First-principles data

1. WC-type tantalum carbide: SCAN E_f -0.20 eV per atom [lab value: TaC (phase not stated): formation enthalpy = -144.1 kJ/mol (single crystal, 298.15 K, extrapolated to x = 1 from TaC_x data, oxygen bomb calorimetry)]
2. C7H9Cl4Hg2NO in #2: r2SCAN+rVV10 E_f -0.35 eV per atom
3. Li2InAlSe4 in #82: TM (remark: doubtful: it includes the strain energy of another functional's geometry) E_f -0.98 eV per atom
4. Ba2Ta2O7 in Cmcm: r²SCAN E_f -3.30 eV per atom
5. Mg4W2O9 in #15: r2SCAN+U E_f -2.62 eV per atom
6. gallium tribromide (GaBr3) in #14: revTPSS (remark: it relaxed far from the starting structure) E_f -0.85 eV per atom [lab value: GaBr3 (phase not stated): formation enthalpy = -1 eV/atom (298 K)]
7. Ag2TaNbTe5 in C2/m: r2SCAN+rVV10 E_f -0.30 eV per atom
8. Rb3Tm2SbTe6 in #12: r2SCAN+rVV10 E_f -1.28 eV per atom
9. LiAg2CaBr6 in P-1: r2SCAN+rVV10 E_f -1.18 eV per atom
10. NaTlAu2Te2 in #164: WC E_f -0.32 eV per atom
11. Zr8N9 in #63: r²SCAN E_f -1.88 eV per atom
12. Ge3S5Te in P3m1: rev-vdW-DF2 E_f -0.26 eV per atom
13. BaSc2ZnSe5 in I4/mcm: GGA-PBEsol E_f -1.45 eV per atom
14. HfZrCo2Ni2Zn2 in #115: r²SCAN (remark: doubtful: it includes the strain energy of another functional's geometry) E_f -0.29 eV per atom
15. AgPdO(PO4) in P-1: r²SCAN E_f -1.21 eV per atom
16. YBr3 in C2/m: rVV10 E_f -2.19 eV per atom [lab value: YBr3 (R-3): formation enthalpy = -845.6 kJ/mol (298 K, solution calorimetry in 4 N HX)]